DFT results

| crystal | symmetry | case | functional | remark | computed energy gap [eV] | measured |
|---|---|---|---|---|---|---|
| NaSnP | P3m1 | - | HSE06 hybrid DFT | - | 1.14 | NaSnP (P63mc): optical gap 0.95 eV (from a Tauc plot for an indirect gap, at an unstated temperature, by diffuse reflectance) |
| Ni2CuSn | I4/mmm | - | DFT (PBEsol) | - | 0.00 | - |
| monoclinic Cr2TaSe6 | C2/m, monoclinic | - | HSE06 hybrid DFT | - | 0.00 | - |
| rhombohedral Na2MoBr6 | R-3, rhombohedral | - | HSE06 hybrid DFT | doubtful | 1.13 | - |
| tetragonal Rb2ReClF5 | I4mm, tetragonal | - | HSE06 hybrid DFT | - | 3.88 | - |
| orthorhombic Li2Ba4Cd3As6 | Cmcm, orthorhombic | - | r²SCAN+rVV10 | - | 0.66 | - |
| S | P3221 | - | DD-r²SCANH | - | 3.34 | S (native sulfur, Fddd): band gap 2.6 eV (approximate) |
| SrAg2Zn2 | P4/nmm | (100) surface, 6.7 Å film | HISS | - | 0.00 | - |